Within PBEsol+SOC, Mn2PtNiN (P4/mmm) (at 10 GPa) is found to have an average DOS within approximately ±0.2 eV of the Fermi level of 0.866 states/eV per atom, a largest on-site spin moment of 3.038 μB and a largest magnitude of the atomic orbital moment μ_L of 0.053 μB.
hexagonal Sc2SeP (P63/mmc) was studied in r²SCAN+rVV10, where its average DOS within approximately ±0.2 eV of the Fermi level equals 0.454 states/eV per atom.
Within AM05, cubic Be2Si (Fm-3m) is found to have an average DOS within approximately ±0.2 eV of the Fermi level of 0.142 states/eV per atom.
orthorhombic CaMg3La2Ni4 (C222) was studied in HISS, where its average DOS within approximately ±0.2 eV of the Fermi level equals 0.503 states/eV per atom.
rhombohedral ZnGeSb2 (R3m) was studied in GGA-PBEsol, where its average DOS within approximately ±0.2 eV of the Fermi level equals 0.214 states/eV per atom and its Fermi-surface average of v_F equals 5.214 10⁵ m/s.
Within r²SCAN, tetragonal Pt4Ni3Ga(100) surface (I4/mmm) (film 9.6 angstroms in thickness) is found to have an average DOS within approximately ±0.2 eV of the Fermi level of 0.730 states/eV per atom, an electron spin polarization in an energy window around E_F of -49.57 % and a largest on-site spin moment of 1.076 μB.
trigonal ordered Hf0.5Zr1.5PbAs (P3m1) was studied in r²SCAN, where its average DOS within approximately ±0.2 eV of the Fermi level equals 0.723 states/eV per atom, its Voigt–Reuss–Hill shear modulus equals 32.04 GPa, its modulus of elasticity (Hill average) equals 87.24 GPa, its stiffness matrix element C11 equals 117.0 GPa, its stiffness matrix element C12 equals 95.42 GPa and its stiffness matrix element C13 equals 94.76 GPa.
Within GGA-PBEsol, UGe2 (Cmmm) (+3% biaxial strain in the (100) plane) is found to have an average DOS within approximately ±0.2 eV of the Fermi level of 1.752 states/eV per atom, an electron spin polarization in an energy window around E_F of 62.62 %, a largest on-site spin moment of 1.531 μB, a strain energy E_s of 14.80 meV atom⁻¹ and a mean in-plane stress (negative in compression) of 3.856 GPa. Experiment gives unstrained UGe2 (Cmmm) an ordered moment of 1.42 μB (for U).
Within r²SCAN, MgCd2Te3 (P-3m1) is found to have an average DOS within approximately ±0.2 eV of the Fermi level of 0.291 states/eV per atom.
orthorhombic Ta2Ge(100) surface (Pnma) (film 13.6 angstroms in thickness) was studied in GGA-PBEsol, where its average DOS within approximately ±0.2 eV of the Fermi level equals 0.580 states/eV per atom.
Within MS-PBEl, orthorhombic VMoIrAu (Pmmm) (lattice parameters set to VMoIrRh values) is found to have an average DOS within approximately ±0.2 eV of the Fermi level of 0.657 states/eV per atom and a Fermi-surface average of v_F of 3.954 10⁵ m/s.
tetragonal Co4Pd (I4/mmm) (biaxial ε_∥ = +1.5%, (100) plane) was studied in rev-vdW-DF2, where its average DOS within approximately ±0.2 eV of the Fermi level equals 1.133 states/eV per atom, its electron spin polarization in an energy window around E_F equals -71.18 % and its largest on-site spin moment equals 1.722 μB.